First-principles data

With BEEF-vdW, we obtain for Re₃HfS₄Te₄ (space group R3m, #160) a density of states N(E) averaged over approximately EF ± 0.4 eV of 0.459 states/eV per atom.
Calculations on Ti₂Nb₃Ru₅ (space group P4/mmm, #123) (at 2.5 GPa) with r²SCAN yield a relative volume change of -1.010 %.
With r²SCAN, we obtain for Ba₂Ag(PO₄)₂ (space group C2/m, #12) (temperature: 300 K) a κL of 3.0 W/mK, an isotopically pure κph of 3.0 W/mK, a κL at 100 nm grain size of 2.1 W/mK, a thermal diffusivity α (lattice only) of 1.7 mm²/s, a CV per unit volume of 1.77 MJ/(m³ K) and an anharmonic linewidth/frequency (heat-capacity-weighted, %) of 2.4.
With r2SCAN with HSE06 band edges, we obtain for a chlorine-on-oxygen substitution in Hf₃TiO₈ (space group I4̄2m, #121) (lattice site 8i, frac. coords [0.22, 0.22, 0.41]) (remark: further charges may be stable) an emission bandwidth at 300 K for hole capture by a center of charge 0 of 0.50 eV.
Calculations on Ra₂Mg(BO₃)₂ (space group R3̄m, #166) with r²SCAN yield an effective mass of holes in the a–b plane of 1.9 m₀ and a hole mass parallel to the c-axis of 11 m₀.
Calculations on InIBr₂ (space group P1̄, #2) with r2SCAN+rVV10 yield an E above hull of 5 meV/atom, a cohesion energy of 2.64 eV/atom, a density of 4.88 g/cm³ and a formation energy E_f calculated with spin–orbit coupling (SOC) of -0.865 eV/atom.
With r²SCAN, we obtain for Pd₂AuAl₂ (space group P4/mbm, #127) a Pd 4d orbital occupancy per atom of 9.4, an occupied Pd 4d band center relative to the Fermi level of -3.78 eV, an Au 5d orbital occupancy per atom of 9.7, an occupied Au 5d band center relative to the Fermi level of -4.71 eV, an Al 3p orbital occupancy per atom of 2.3 and an occupied Al 3p band center relative to the Fermi level of -3.98 eV.
Calculations on SmBiW₂O₉ (space group Pnma, #62) (structure from r2SCAN relaxation) with G0W0 from r2SCAN (remark: 4f levels left out) yield a calculated band gap of 4.77 eV.
Calculations on a tantalum-on-hafnium substitution (9-fold site) in Hf₃CuGa₃ (space group C2/m, #12) (with 8.33% tantalum) with r2SCAN+SOC yield a density of states N(E) averaged over approximately EF ± 0.4 eV of 0.516 states/eV per atom.
With r2SCAN+U+rVV10, we obtain for TlFeCl₅ (space group P1̄, #2) an E above hull of 59 meV/atom, a density of 3.53 g/cm³ and a formation energy E_f calculated with spin–orbit coupling (SOC) of -0.944 eV/atom.
Calculations on Sc2MgHf (space group Pmm2) with r²SCAN yield a density of 5.19 g/cm³, an energy relative to competing phases of 120 meV/atom, a cohesion energy of 3.95 eV/atom and a total DOS at the Fermi energy of 1.26 per eV per atom.
Calculations on a disordered solid solution of Sc₀.₇₅In₁.₂₅O₃ (space group Ia3̄, #206) with r²SCAN yield a cell volume per atom of 12.7 A^3/atom.
With HSE06+D3(BJ), we obtain for TaMo₃Se₆Te₂ (space group P3m1, #156) a magnetic moment per atom of 0.06 μB/atom.
Calculations on KHIBr (space group Pm, #6) with r2SCAN+rVV10 yield an E above hull of 65 meV/atom, a cohesion energy of 2.49 eV/atom, a density of 2.80 g/cm³ and a formation energy E_f calculated with spin–orbit coupling (SOC) of -0.929 eV/atom.
Calculations on Ta2Zr2In2AlGa (space group P4mm) (1 + 1 superlattice) with HSE yield a C33 of 208.1 GPa, a C44 of 90.59 GPa, a Hill-averaged Poisson ratio of 0.287, a longitudinal wave velocity of the polycrystalline aggregate of 4.723 km/s, a transverse sound velocity vt of the polycrystalline aggregate of 2.582 km/s and an elastic-constant Debye temperature TD of 321.2 K.
With GGA-PBEsol, we obtain for a neutral Np vacancy in NpAl2 (space group Fd-3m) (24-atom cell, Np-rich) an energy of formation of 1.32 eV.
Calculations on CdO (space group I4/m) with GGA-PBEsol (remark: without LO-TO splitting) yield an ω_max(Γ) of 540 cm⁻¹. In the lab, CdO (rocksalt, Fm-3m) shows a highest zone-centre phonon of 262 cm⁻¹ (infrared measurements).
Calculations on AgAu₂AlTe₄ (space group I4̄2m, #121) with r2SCAN+rVV10 yield a L* (CIELAB colour) of 42, a CIELAB a* of -3, a CIELAB b* of -20 and a C* of 20.
Calculations on the (111) surface of C₅₃O (space group F4̄3m, #216) with r²SCAN (remark: may be polar) yield a surface energy of 4.79 J/m^2.
With r2SCAN+rVV10, we obtain for CoTeSe (space group P3m1, #156) a PDOS(EF) of cobalt 3d orbitals per eV per atom of Co of 0.58, a PDOS(EF) of tellurium 5s orbitals per eV per atom of Te of 0.013, a PDOS(EF) of tellurium 5p orbitals per eV per atom of Te of 0.37 and a PDOS(EF) of selenium 4p orbitals per eV per atom of Se of 0.42.
Calculations on La5Ge3C (space group P63/mcm) with r²SCAN yield a ρλ product along the least favorable axis of 67.7 ×10⁻¹⁶ Ω m².
Calculations on LaVGe (space group P4/nmm, #129) with r²SCAN yield a g(EF) of 0.66 per eV per atom.
Calculations on La₃NiRh₂InSn₂ (space group Amm2, #38) with r²SCAN yield a K0 of 92 GPa.
Calculations on Cu₂CdGeSe₃S (space group Cm, #8) with r²SCAN yield a modulus of elasticity in shear of 26 GPa and a tensile modulus of 69 GPa.